r2SCAN+U gives B2Ni3O6 kotoite a cell volume per atom of 9.1 Å3/atom. In experiments on B2Ni3O6 (Pnnm), the volume is 9.07 Å³/atom (diffraction). HSE06 predicts that HgO2Zn (R-3m) has a cell volume per atom of 13.7 Å3/atom. r2SCAN+rVV10 predicts that I6Li2Tc (R-3) has a cell volume per atom of 32.5 Å3/atom. r2SCAN+rVV10 predicts that Ag2HgF6 (P-1) has a cell volume per atom of 14.3 Å3/atom. MACE-MPA-0 (machine-learned potential) predicts that Hf2O8TiZr (C2/m) (+0.5% biaxial strain in the (001) plane) has a cell volume per atom of 12.4 Å3/atom. r2SCAN predicts that Ga2PtY2 (C2/m) has a cell volume per atom of 21.4 Å3/atom. HSE06 gives IrTi3 (Immm) a cell volume per atom of 15.5 Å3/atom. Experimentally, IrTi3 (Pm-3n) has a volume of 15.64 Å³/atom (diffraction). r2SCAN gives F7LaZr (P21) a cell volume per atom of 17.4 Å3/atom. r2SCAN predicts that AlMn2Ti (P4/mmm) has a cell volume per atom of 14.7 Å3/atom. r2SCAN gives Mg5Pd4Rh (P4/mmm) a cell volume per atom of 15.5 Å3/atom. r2SCAN predicts that CaLaMgIn (F-43m) has a cell volume per atom of 30.1 Å3/atom. r2SCAN+rVV10 predicts that C8H14INO2Si (P21) has a cell volume per atom of 10.2 Å3/atom. r2SCAN+U predicts that C2MnNiO6 (R-3) has a cell volume per atom of 9.7 Å3/atom. r2SCAN gives SrZnAl2S5 (P21212) a cell volume per atom of 22.9 Å3/atom. r2SCAN+rVV10 gives triclinic MoO3·H2O a cell volume per atom of 10.8 Å3/atom. LDA gives BiLiRb2 (Cmcm) (+2% biaxial strain in the (001) plane) a cell volume per atom of 38.6 Å3/atom. PET-MAD-S 1.6 (machine-learned potential) predicts that Y2Ag3AuIn2 (P-4m2) has a cell volume per atom of 21.1 Å3/atom. r2SCAN+U predicts that Ca5O24V6Zn4 (I4122) has a cell volume per atom of 12.3 Å3/atom. r2SCAN gives CaF6FeIn (P312) a cell volume per atom of 17.4 Å3/atom. r2SCAN+rVV10 gives BiHf (Pmmn) a cell volume per atom of 26.9 Å3/atom. PBEsol gives Al3CoTa2 (R-3m) (at 2.5 GPa) a cell volume per atom of 14.2 Å3/atom. bond-order (force field) predicts that hexagonal CdTe (-1% uniaxial strain along [0001]) has a cell volume per atom of 33.9 Å3/atom. In experiments on unstrained CdTe (F-43m), the volume is 34.01 Å³/atom (diffraction). HSE06 gives Ag2LiPdZr8 (I4/mmm) a cell volume per atom of 20.9 Å3/atom. r2SCAN+rVV10 predicts that KCuS (Pnma) has a cell volume per atom of 28.6 Å3/atom. r2SCAN+rVV10 gives AgRbS (P63/mmc) a cell volume per atom of 26.3 Å3/atom. r2SCAN+U predicts that CrO6P2 (C2/c) has a cell volume per atom of 11.9 Å3/atom. MACE-MPA-0 (machine-learned potential) gives Cu2Mn4Ni5Pd (I4mm) a cell volume per atom of 12.6 Å3/atom. r2SCAN+rVV10 gives BaCl4LiTl (P21/m) a cell volume per atom of 27.7 Å3/atom. PBEsol predicts that Bi2MnO6 (P-31m) (remark: not the ground state) has a cell volume per atom of 12.4 Å3/atom. r2SCAN gives AgAl3Mg2 (P63/mmc) a cell volume per atom of 18.1 Å3/atom. r2SCAN predicts that YScRuAg (P4mm) has a cell volume per atom of 19.9 Å3/atom. PBEsol gives LuNaPoTe (R-3m) (2 + 2 superlattice) a cell volume per atom of 30.9 Å3/atom.